{"formula": "CoRhFeSi", "sg": "F-43m", "case": "under uniaxial strain of +2% in the [001] direction", "xc": "HSE06 hybrid DFT", "magnetization M [μB/atom]": 1.50}
{"formula": "FeMnNiS3", "sg": "P2_1/m", "case": "T = 300 K", "xc": "r2SCAN+rVV10", "frequency at 50% cumulative lattice thermal conductivity for 100 nm grains [cm^-1]": 48, "frequency at 90% cumulative lattice thermal conductivity for 100 nm grains [cm^-1]": 116}
{"formula": "PtCuLa4Ba2O10", "sg": "Cmmm", "case": "T = 300 K", "xc": "r2SCAN meta-GGA", "phonon thermal conductivity along the a axis [W/m·K]": 2.4, "b-axis lattice thermal conductivity [W/m·K]": 2.4, "κ_lat (c axis) [W/m·K]": 2.9}
{"formula": "Zn2SeS", "sg": "P3m1", "case": "N on S's site, in the growth that favours it most", "xc": "r2SCAN with HSE06 band edges", "E_f(q = +1, EF = E_VBM) [eV]": 3.17, "E_f(q = 0, EF = E_VBM) [eV]": 2.74, "E_f(q = -1, EF = E_VBM) [eV]": 2.87}
{"formula": "PtSrAs", "sg": "P6_3/mmc", "xc": "r2SCAN meta-GGA", "ħω_p [eV]": 4.80, "r.m.s. Fermi speed [×10⁵ m/s]": 5.72, "ρ0λ product [×10⁻¹⁶ Ω m²]": 15.1, "minimum plasma energy ħω_p [eV]": 1.46, "maximum plasma energy ħω_p [eV]": 5.79, "resistivity–mean free path product along the best axis [×10⁻¹⁶ Ω m²]": 10.8}
{"formula": "Cu3SiO4", "sg": "I-42m", "xc": "r2SCAN meta-GGA", "D_calc [g/cm³]": 5.34, "energy above the lowest-energy combination of other phases [meV/atom]": 144, "cohesive energy per atom [eV atom⁻¹]": 4.84}
{"formula": "AlIn2", "sg": "I4/mcm", "xc": "rMS-RPBEl", "remark": "doubtful: it includes the strain energy of another functional's geometry", "E_f [eV atom⁻¹]": 0.07}
{"formula": "Li2ZnGeS4", "sg": "Pc", "case": "holes", "xc": "r2SCAN with spin–orbit coupling", "Seebeck coefficient α for a doping density of 1e+18/cm³ at 300 K [uV/K]": 555, "Seebeck coefficient α for a doping density of 1e+19/cm³ at 300 K [uV/K]": 360, "Seebeck coefficient α for a doping density of 1e+20/cm³ at 300 K [uV/K]": 192, "Seebeck coefficient α for a doping density of 1e+21/cm³ at 300 K [uV/K]": 85}
{"formula": "orthorhombic GaLuO3", "case": "(112) surface plane", "xc": "r2SCAN meta-GGA", "surface energy γ [J/m2]": 1.49}
{"formula": "AlInAs2(100) [zincblende (110)]/cubic CdSe(110) stack", "xc": "r2SCAN+rVV10", "remark": "not checked against measurements", "valence band lineup (film measured from the substrate) [eV]": 0.70, "conduction band lineup (film measured from the substrate) [eV]": 0.91}
{"formula": "Ca4Mg2As2BiSb", "sg": "Cm", "case": "under uniaxial strain of +1% in the [001] direction", "xc": "LAK", "volume [Å³ per atom]": 29.1}
{"formula": "Y3Ru2Au", "sg": "P4/mmm", "case": "+3% uniaxial strain along [100], other dimensions held", "xc": "PET-OMAD-S (machine-learned potential)", "wavenumber of the lowest-lying optical phonon at the Brillouin zone centre (negative if imaginary) [cm^-1]": 53.98}
{"formula": "Cr3Ir5", "sg": "Amm2", "xc": "r2SCAN meta-GGA", "magnetization M [μB/atom]": 0.14}
{"formula": "U2MnK2Se6", "sg": "C2/m", "xc": "r2SCAN+rVV10", "transport spin polarization [%]": 100}
{"formula": "CuAsO3", "sg": "Pmma", "xc": "r2SCAN+rVV10", "EFG tensor eigenvalue Vzz for Cu [×10²¹ V/m²]": -12.5, "copper electric field gradient (EFG) asymmetry parameter": 0.30, "Cu quadrupolar coupling constant CQ (absolute value) [MHz]": 66.4, "highest pure quadrupole resonance frequency of copper [MHz]": 33.7}
{"formula": "Be2GeSe4", "sg": "I-4", "xc": "r2SCAN+rVV10", "E_f [eV atom⁻¹]": -0.63}
{"formula": "Ir3La7", "sg": "P6_3mc", "case": "Ir-193 Moessbauer spectrometry", "xc": "r2SCAN meta-GGA", "Ir isomer shift δ (vs. Ir metal) [mm/s]": 2.83}
{"formula": "Cu3V2F12·12H2O", "sg": "P-1", "xc": "HSE06 hybrid DFT", "calculated band gap [eV]": 2.96}
{"formula": "ZnCd2Se2S", "sg": "Cmc2_1", "case": "F_Se", "xc": "r2SCAN+rVV10 with HSE06 band edges", "(+/−) CTL above the VBM [eV]": 1.62, "(+/−) CTL below the CBM [eV]": 0.40}
{"formula": "Ni(SCN)2 (nickel dithiocyanate)", "sg": "C2/m", "xc": "r2SCAN+rVV10", "G [GPa]": 16.5, "modulus of elasticity [GPa]": 41.9, "Poisson's ratio σ": 0.27, "D_calc [g/cm³]": 2.66, "B [GPa]": 23.3, "universal anisotropic index": 5.5, "experimental value": "bulk modulus 15.6 GPa (295 K, neutron powder diffraction to 6.7 kbar)"}
{"formula": "VTi4B4C3", "sg": "P-3m1", "xc": "r2SCAN meta-GGA", "r2SCAN resistivity of a square wire of width 8 nm at 300 K [micro-ohm cm]": 32.6}
{"formula": "TiErGe", "sg": "P4/nmm", "xc": "r2SCAN meta-GGA", "Er-5d N(EF) per eV per Er atom": 0.51, "Ti-3d N(EF) per eV per Ti atom": 0.47, "Ge-4s N(EF) per eV per Ge atom": 0.005, "Ge-4p N(EF) per eV per Ge atom": 0.095}
{"formula": "Cs2TiO(P2O7)", "sg": "P212121", "xc": "r2SCAN meta-GGA", "conduction-band effective mass [mₑ]": 12.00}
{"formula": "MgCd3Se4", "sg": "P-43m", "case": "Se vacancy", "xc": "DD-RSH-CAM", "(2+/0) CTL above the VBM [eV]": 1.74, "(2+/0) CTL below the CBM [eV]": 0.89}
{"formula": "Fe3OF5", "sg": "Pm", "xc": "r2SCAN+U", "volume [Å³ per atom]": 11.8}
{"formula": "I4/m Ba2CaWO6(001) on I4mm Pb2ZrTiO6(110) [perovskite (100)]", "xc": "r2SCAN+rVV10 with HSE06 band edges", "valence band lineup (film measured from the substrate) [eV]": -1.12}
{"formula": "Rb3Ce2TmS6", "sg": "C2/m", "xc": "r2SCAN+rVV10", "volume [Å³ per atom]": 28.4}
{"formula": "ZrRu3C", "sg": "Pm-3m", "xc": "r2SCAN meta-GGA", "volume [Å³ per atom]": 13.5}
{"formula": "GaInAg2Te4", "sg": "I-4", "case": "Eu_Ag, 2c site at fractional coordinates (0, 0.5, 0.25), growth optimized for forming this defect", "xc": "r2SCAN+rVV10 with HSE06 band edges", "remark": "further charges may be stable", "energy of defect formation with the Fermi level at the gap centre [eV]": 1.36}
{"formula": "RuMnVSi", "sg": "F-43m", "xc": "r2SCAN meta-GGA", "Pugh ratio (K/G)": 1.94, "P-wave velocity VP [km/s]": 7.59, "speed of sound (transverse waves) [km/s]": 4.20, "average sound velocity [km/s]": 4.67, "Debye temperature (ΘD) [K]": 609, "amorphous limit of the lattice thermal conductivity [W/m·K]": 1.7}
{"formula": "In2Ga3P5", "sg": "I-4m2", "case": "on the lattice of In2Ga3As5", "xc": "HISS+SOC", "calculated band gap [eV]": 1.49, "experimental value": "Ga0.6In0.4P (alloy, F-43m): optical gap 1.85 eV (continuous film 3-3.5 nm thick on GaP(111), ion-implanted and annealed, light absorption edge extrapolation)"}
{"formula": "SnS/PtS2 van der Waals heterostructure", "xc": "r2SCAN+rVV10", "binding energy per unit area [meV Å⁻²]": 19.74, "vertical distance between the layers [Å]": 3.184, "interfacial dipole step ΔV [eV]": -0.403}